Calculated properties

Ca2MnTiO6 [P21/c]
functional: r2SCAN+U
phonon cut-off frequency ν_max: 803 cm⁻¹
average phonon frequency ⟨ω⟩: 363 cm⁻¹
ΘD from the first moment of the phonon DOS: 695 K
largest gap in the phonon spectrum: 156 cm⁻¹
zero-point energy: 67.4 meV atom⁻¹
specific heat at constant volume at 298 K: 0.685 J/g·K

Ca3Co(CN)3 [P63/m]
functional: DFT (r2SCAN)
phonon cut-off frequency ν_max: 1800 cm⁻¹
average phonon frequency ⟨ω⟩: 457 cm⁻¹
ΘD from the first moment of the phonon DOS: 877 K
largest gap in the phonon spectrum: 1023 cm⁻¹
zero-point energy: 85.0 meV atom⁻¹
specific heat at constant volume at 298 K: 0.700 J/g·K

Ag3PtF7 [Cm]
functional: DFT (r2SCAN)
phonon cut-off frequency ν_max: 591 cm⁻¹
maximum ωLO(Γ): 588 cm⁻¹
average phonon frequency ⟨ω⟩: 226 cm⁻¹
ΘD from the first moment of the phonon DOS: 433 K
largest gap in the phonon spectrum: 153 cm⁻¹
zero-point energy: 41.9 meV atom⁻¹

TlGdS2 [R-3m]
functional: r2SCAN+rVV10
phonon cut-off frequency ν_max: 282 cm⁻¹
maximum ωLO(Γ): 270 cm⁻¹
average phonon frequency ⟨ω⟩: 142 cm⁻¹
ΘD from the first moment of the phonon DOS: 272 K
zero-point energy: 26.4 meV atom⁻¹

Li2PtF6 [P42/mnm]
functional: DFT (r2SCAN)
phonon cut-off frequency ν_max: 641 cm⁻¹
maximum ωLO(Γ): 641 cm⁻¹
average phonon frequency ⟨ω⟩: 320 cm⁻¹
ΘD from the first moment of the phonon DOS: 614 K
largest gap in the phonon spectrum: 49 cm⁻¹
zero-point energy: 59.5 meV atom⁻¹

Sr3Te2Se [P-3m1]
functional: r2SCAN+rVV10
phonon cut-off frequency ν_max: 181 cm⁻¹
maximum ωLO(Γ): 181 cm⁻¹
average phonon frequency ⟨ω⟩: 105 cm⁻¹
ΘD from the first moment of the phonon DOS: 201 K
largest gap in the phonon spectrum: 0 cm⁻¹
zero-point energy: 19.5 meV atom⁻¹

RbBi2Br7 [P-1]
functional: r2SCAN+rVV10
phonon cut-off frequency ν_max: 206 cm⁻¹
maximum ωLO(Γ): 206 cm⁻¹
average phonon frequency ⟨ω⟩: 84 cm⁻¹
ΘD from the first moment of the phonon DOS: 161 K
largest gap in the phonon spectrum: 8 cm⁻¹
zero-point energy: 15.6 meV atom⁻¹

Cs2Sr2BiSb [P4mm]
functional: r2SCAN+rVV10
phonon cut-off frequency ν_max: 153 cm⁻¹
maximum ωLO(Γ): 142 cm⁻¹
average phonon frequency ⟨ω⟩: 73 cm⁻¹
ΘD from the first moment of the phonon DOS: 140 K
largest gap in the phonon spectrum: 0 cm⁻¹
zero-point energy: 13.6 meV atom⁻¹

Ba2NbVO6 [I4/mmm]
functional: r2SCAN+U
phonon cut-off frequency ν_max: 759 cm⁻¹
average phonon frequency ⟨ω⟩: 313 cm⁻¹
ΘD from the first moment of the phonon DOS: 601 K
largest gap in the phonon spectrum: 86 cm⁻¹
zero-point energy: 58.3 meV atom⁻¹
specific heat at constant volume at 298 K: 0.392 J/g·K

Sr6InCr(BO3)6 [R-3]
functional: r2SCAN+U
phonon cut-off frequency ν_max: 1360 cm⁻¹
maximum ωLO(Γ): 1344 cm⁻¹
average phonon frequency ⟨ω⟩: 479 cm⁻¹
ΘD from the first moment of the phonon DOS: 918 K
largest gap in the phonon spectrum: 253 cm⁻¹
zero-point energy: 89.0 meV atom⁻¹

Ca3AlP3 [Cmce]
functional: DFT (r2SCAN)
phonon cut-off frequency ν_max: 447 cm⁻¹
maximum ωLO(Γ): 447 cm⁻¹
average phonon frequency ⟨ω⟩: 216 cm⁻¹
ΘD from the first moment of the phonon DOS: 415 K
largest gap in the phonon spectrum: 33 cm⁻¹
zero-point energy: 40.2 meV atom⁻¹

RbMgP [P4/nmm]
functional: r2SCAN+rVV10
phonon cut-off frequency ν_max: 361 cm⁻¹
maximum ωLO(Γ): 361 cm⁻¹
average phonon frequency ⟨ω⟩: 182 cm⁻¹
ΘD from the first moment of the phonon DOS: 349 K
largest gap in the phonon spectrum: 0 cm⁻¹
zero-point energy: 33.8 meV atom⁻¹

InAlN2 [I-42d]
functional: DFT (r2SCAN)
phonon cut-off frequency ν_max: 795 cm⁻¹
maximum ωLO(Γ): 795 cm⁻¹
average phonon frequency ⟨ω⟩: 430 cm⁻¹
ΘD from the first moment of the phonon DOS: 825 K
largest gap in the phonon spectrum: 38 cm⁻¹
zero-point energy: 80.0 meV atom⁻¹

scheelite-type RbIO4
functional: DFT (r2SCAN)
phonon cut-off frequency ν_max: 884 cm⁻¹
maximum ωLO(Γ): 884 cm⁻¹
average phonon frequency ⟨ω⟩: 316 cm⁻¹
ΘD from the first moment of the phonon DOS: 606 K
largest gap in the phonon spectrum: 476 cm⁻¹
zero-point energy: 58.8 meV atom⁻¹

beta-BiI [C2/m]
functional: r2SCAN+rVV10
phonon cut-off frequency ν_max: 142 cm⁻¹
maximum ωLO(Γ): 136 cm⁻¹
average phonon frequency ⟨ω⟩: 73 cm⁻¹
ΘD from the first moment of the phonon DOS: 141 K
largest gap in the phonon spectrum: 0 cm⁻¹
zero-point energy: 13.7 meV atom⁻¹

AlV3O6 [C2]
functional: r2SCAN+U
remark: has imaginary modes; may be too low, without LO-TO splitting
phonon cut-off frequency ν_max: 751 cm⁻¹

ZnTeO3 [Pbca]
functional: DFT (r2SCAN)
phonon cut-off frequency ν_max: 793 cm⁻¹
average phonon frequency ⟨ω⟩: 324 cm⁻¹
ΘD from the first moment of the phonon DOS: 622 K
largest gap in the phonon spectrum: 124 cm⁻¹
zero-point energy: 60.3 meV atom⁻¹
specific heat at constant volume at 298 K: 0.409 J/g·K

perovskite TlMnF3
functional: r2SCAN+U
phonon cut-off frequency ν_max: 479 cm⁻¹
maximum ωLO(Γ): 439 cm⁻¹
average phonon frequency ⟨ω⟩: 177 cm⁻¹
ΘD from the first moment of the phonon DOS: 339 K
largest gap in the phonon spectrum: 16 cm⁻¹
zero-point energy: 32.9 meV atom⁻¹

Fe2P2O7 [P21/c]
functional: r2SCAN+U
phonon cut-off frequency ν_max: 1216 cm⁻¹
maximum ωLO(Γ): 1207 cm⁻¹
average phonon frequency ⟨ω⟩: 481 cm⁻¹
ΘD from the first moment of the phonon DOS: 923 K
largest gap in the phonon spectrum: 213 cm⁻¹
zero-point energy: 89.5 meV atom⁻¹

SrAuScS3 [P21/m]
functional: DFT (r2SCAN)
remark: may be too low, without LO-TO splitting
phonon cut-off frequency ν_max: 350 cm⁻¹

stannite Cu2ZnGeSe4
functional: DFT (r2SCAN)
remark: may be too low, without LO-TO splitting
phonon cut-off frequency ν_max: 277 cm⁻¹

SrVHO2 [P4/mmm]
functional: DFT (r2SCAN)
phonon cut-off frequency ν_max: 1810 cm⁻¹
maximum ωLO(Γ): 1624 cm⁻¹
average phonon frequency ⟨ω⟩: 455 cm⁻¹
ΘD from the first moment of the phonon DOS: 873 K
largest gap in the phonon spectrum: 583 cm⁻¹
zero-point energy: 84.6 meV atom⁻¹

ThCr2Si2-type LaCo2P2
functional: DFT (r2SCAN)
phonon cut-off frequency ν_max: 386 cm⁻¹
average phonon frequency ⟨ω⟩: 231 cm⁻¹
ΘD from the first moment of the phonon DOS: 442 K
largest gap in the phonon spectrum: 83 cm⁻¹
zero-point energy: 42.9 meV atom⁻¹
specific heat at constant volume at 298 K: 0.347 J/g·K

Mg2Si [Fm-3m]
functional: DFT (r2SCAN)
phonon cut-off frequency ν_max: 354 cm⁻¹
maximum ωLO(Γ): 354 cm⁻¹
average phonon frequency ⟨ω⟩: 231 cm⁻¹
ΘD from the first moment of the phonon DOS: 442 K
largest gap in the phonon spectrum: 0 cm⁻¹
zero-point energy: 42.9 meV atom⁻¹
lab value: zone-centre LO phonon = 350 cm⁻¹ (300 K, free-carrier Drude term subtracted, dispersive Fourier reflection spectroscopy), Debye temperature = 578 K (from elastic constants, from measured elastic constants)